{"compound": "tetragonal Ba3GaO5", "space_group": "I4/mcm, tetragonal", "system": "(101) surface", "method": "the study of adsorption in HSE06+D4 (starting from r2SCAN's structures)", "ΔE_H* (HSE06+D4) [eV]": -2.959}
{"compound": "hexagonal CuS", "space_group": "P6_3/mmc, hexagonal", "method": "r2SCAN meta-GGA", "D(E) averaged from about 0.2 eV below to about 0.2 eV above EF [states/eV per atom]": 0.729, "average electron speed at the Fermi level [10⁵ m/s]": 4.477, "relative energy vs. the C2/m polymorph [meV per atom]": 76.54}
{"compound": "double perovskite Ca3WO6", "system": "Gd at the Ca position (Gd_Ca), site 4e at 0.23 0.06 0.74", "method": "HSE06 hybrid DFT", "remark": "further charges may be stable; 4f levels left out", "donor level (1+/0) above Ev [eV]": 4.21, "donor ionization energy (1+/0) [eV]": 0.53}
{"compound": "orthorhombic RbPtGe2", "space_group": "Cmcm, orthorhombic", "method": "r2SCAN meta-GGA", "volume [Å³/atom]": 24.9}
{"compound": "monoclinic CaZrSiO5", "space_group": "C2/c, monoclinic", "system": "(100) surface, O-terminated, with O and CaZrSiO beneath, from the bulk band edges", "method": "r2SCAN meta-GGA", "E_vac − E_CBM [eV]": 2.23}
{"compound": "V8C2N", "space_group": "C2/m", "method": "r2SCAN meta-GGA", "average interband contribution to Im(ε) in the 800–2500 nm range": 46}
{"compound": "NbIn", "space_group": "P21/m", "method": "r2SCAN meta-GGA", "main component Vzz of the EFG tensor at Nb [×10²¹ V/m²]": 6.11, "ηQ(Nb)": 0.40, "abs(CQ) for Nb [MHz]": 47.3, "highest NQR transition frequency for Nb [MHz]": 7.78, "main component Vzz of the EFG tensor at In [×10²¹ V/m²]": -9.04, "ηQ(In)": 0.45}
{"compound": "monoclinic BaAgCuBr5", "space_group": "C2/c, monoclinic", "method": "HSE06 hybrid DFT", "calculated band gap [eV]": 0.29}
{"compound": "tetragonal Mg2ZnO3", "space_group": "I4/mmm, tetragonal", "method": "DFT (PBEsol)", "softest optical mode frequency at q = 0 (negative if unstable) [cm-1]": 159.7, "directionally averaged lattice thermal conductivity κL at 300 K [W/m·K]": 18.51, "in-plane (⊥ c) lattice thermal conductivity at 300 K [W/m·K]": 21.10, "directionally averaged lattice thermal conductivity at 300 K without isotope scattering [W/m·K]": 19.09}
{"compound": "Mg12In6Ga", "space_group": "R-3", "method": "r2SCAN meta-GGA", "abs(CQ) for Ga [MHz]": 21.0, "highest NQR transition frequency for Ga [MHz]": 10.5}
{"compound": "tetragonal BaCuZnGe2", "space_group": "I-4m2, tetragonal", "method": "r2SCAN meta-GGA", "imaginary part of the dielectric constant due to interband transitions at 0.5 eV": 30, "imaginary part of the dielectric constant due to interband transitions at 0.75 eV": 14, "imaginary part of the dielectric constant due to interband transitions at 1 eV": 6.8, "imaginary part of the dielectric constant due to interband transitions at 1.25 eV": 15, "imaginary part of the dielectric constant due to interband transitions at 1.5 eV": 15, "imaginary part of the dielectric constant due to interband transitions at 2 eV": 16}
{"compound": "cubic Mo3Si(110)/ε-Cu15Si4(110) interface", "method": "r2SCAN+rVV10", "ideal work of separation [J m⁻²]": 4.56, "closest atomic contact across the interface [Å]": 2.48, "Φ(Mo3Si) − Φ(Cu15Si4) [eV]": -0.53}
{"compound": "Ag3Cu3P2S8", "space_group": "P1", "method": "r2SCAN meta-GGA", "c-axis lattice thermal conductivity at 300 K from the Boltzmann transport equation with r2SCAN [W/m·K]": 0.63}
{"compound": "monoclinic CeYb3S6", "space_group": "P2_1/m, monoclinic", "system": "(001) surface, S-terminated, with S and Ce beneath", "method": "r2SCAN+rVV10", "work function [eV]": 5.67}
{"compound": "orthorhombic AgSn5Sb4", "space_group": "Fmmm, orthorhombic", "system": "In at the Sn position (In_Sn) (next to 1 Ag and 5 Sb), 1 in 15", "method": "DFT-LDA", "D(E) averaged from about 0.4 eV below to about 0.4 eV above EF [states/eV per atom]": 0.486}
{"compound": "monoclinic Cu2Al2Se3S", "space_group": "C2, monoclinic", "system": "Si at the S position (Si_S)", "method": "the study of a defect (r2SCAN, along one configuration coordinate)", "defect luminescence FWHM at 300 K [eV]": 0.22, "HR factor of the defect": 4.7}
{"compound": "monoclinic Li4HfVO6", "space_group": "C2, monoclinic", "method": "r2SCAN+U", "electron effective mass along the a axis [m_0]": 4.2, "electron mass parallel to the b-axis [m_0]": 31}
{"compound": "CrB-type NbB", "system": "+1.5% shear strain between [001] and [010]", "method": "DFT (PBEsol)", "softest optical mode frequency at q = 0 (negative if unstable) [cm-1]": 227.5}
{"compound": "ordered crystalline InGaZnO4", "system": "interstitial B (B_i) diffusion, q=+3", "method": "RPA+ on r2SCAN's orbitals", "remark": "this method missed its lab check", "barrier height for migration in the [0 1 0] direction [eV]": 1.35}
{"compound": "amorphous Al65Na35 oxide", "method": "r2SCAN+rVV10", "remark": "a learned potential made the glass", "vibrational specific heat (harmonic, T = 100 K) [kJ/(kg K)]": 0.326, "vibrational specific heat (harmonic, T = 150 K) [kJ/(kg K)]": 0.503, "vibrational specific heat (harmonic, T = 200 K) [kJ/(kg K)]": 0.645, "vibrational specific heat (harmonic, T = 250 K) [kJ/(kg K)]": 0.759, "vibrational specific heat (harmonic, T = 300 K) [kJ/(kg K)]": 0.847, "vibrational specific heat (harmonic, T = 400 K) [kJ/(kg K)]": 0.969}
{"compound": "orthorhombic Ga3Sn5", "space_group": "Cmmm, orthorhombic", "method": "r2SCAN meta-GGA", "product of resistivity and electron mean free path along the least favourable axis [×10⁻¹⁶ Ω m²]": 7.83}
{"compound": "tetragonal AgCu2TaS4", "space_group": "I-42m, tetragonal", "method": "r2SCAN meta-GGA", "main component Vzz of the EFG tensor at Ag [×10²¹ V/m²]": 4.13, "ηQ(Ag)": 0.00, "main component Vzz of the EFG tensor at Cu [×10²¹ V/m²]": -0.43, "ηQ(Cu)": 0.00, "abs(CQ) for Cu [MHz]": 2.27, "highest NQR transition frequency for Cu [MHz]": 1.13}
{"compound": "tetragonal Mn2CoIr", "space_group": "I-4m2, tetragonal", "method": "r2SCAN meta-GGA", "shortest Mn–Co bond length [Å]": 2.62, "shortest Mn–Ir bond length [Å]": 2.62, "minimum Mn–Mn interatomic distance [Å]": 2.62}
{"compound": "K2Au3", "space_group": "Immm", "method": "r2SCAN meta-GGA", "G-modulus [GPa]": 16.5, "Young's modulus [GPa]": 43.5, "Poisson's ratio": 0.32, "crystal density [g/cm3]": 8.24, "bulk modulus −V(∂P/∂V) [GPa]": 36.4, "universal elastic anisotropy (AU)": 2.1}
{"compound": "monoclinic FeCr2Se4", "space_group": "C2/m, monoclinic", "system": "(010) surface, 7.2 Å film", "method": "HSE12", "E_vac − E_VBM [eV]": 5.69}
{"compound": "monoclinic Ca4Nb2O9", "space_group": "P2_1/c, monoclinic", "method": "r2SCAN meta-GGA", "dimensionless Fröhlich coupling strength for electrons": 3.47, "electron polaron stabilization energy [meV]": 253, "effective longitudinal optical phonon frequency [meV]": 69}
{"compound": "monoclinic HfO2", "space_group": "P21/c", "system": "Sc on Hf's site next to interstitial Cu", "method": "HSE06 hybrid DFT", "remark": "the host may rearrange around Sc_Hf(+1)", "E_bind (Fermi level at the host's own trapped hole's level, positive = bound) [eV]": 0.58}
{"compound": "Ti2TaNbBi2", "space_group": "P4mm", "system": "1 + 1 superlattice", "method": "SevenNet-0 (machine-learned potential)", "volume [Å³/atom]": 20.1}
{"compound": "MnP4O11", "space_group": "P-1", "method": "HSE06 hybrid DFT", "calculated direct gap Eg^dir [eV]": 5.25}
{"compound": "NiAs-type AlAs", "space_group": "P63/mmc", "system": "+2% biaxial strain in the (0001) plane", "observed": "unstrained AlAs (F-43m): volume = 22.67 Å³/atom (diffraction)", "method": "r2SCAN+D3(BJ)", "volume [Å³/atom]": 18.3}
{"compound": "Cr3B4 on β-Ga2O3(100)", "method": "r2SCAN meta-GGA", "specific interfacial energy [J m⁻²]": 1.55}
{"compound": "orthorhombic CaAl4S7", "space_group": "Pmn2_1, orthorhombic", "method": "r2SCAN meta-GGA", "volume [Å³/atom]": 23.3}